DFT results

Formula; Space group; Theory; Result; experimental value
Fe-Ni-Rh compound FeNi₁₄Rh; Amm2; DFT (r2SCAN); "plasma frequency ωp 5.08 eV; root-mean-square Fermi velocity 3.28 ×10⁵ m/s; ρλ 8.84 ×10⁻¹⁶ Ω m²; min. plasma freq. 4.67 eV; plasma frequency along the direction where it is highest 5.34 eV; resistivity scaling figure of merit ρλ for the best axis 7.78 ×10⁻¹⁶ Ω m²"; -
Sc-Pt-Al compound ScPtAl₂; Cmcm; DFT (r2SCAN); "ε2^inter(0.5 eV) 35; ε2^inter(0.75 eV) 30; ε2^inter(1 eV) 24; ε2^inter(1.25 eV) 25; ε2^inter(1.5 eV) 32; ε2^inter(2 eV) 18"; -
Sc2SiAs; Cmcm; DFT (r2SCAN); "CIELAB lightness L* 72; CIE 1976 a* coordinate -2; CIE 1976 b* coordinate 1; chroma (C*ab) 3"; -
cubic strontium germanate; -; DFT (r2SCAN); incompressibility 193 GPa; bulk modulus = 194 GPa (powder X-ray diffraction in a diamond anvil cell)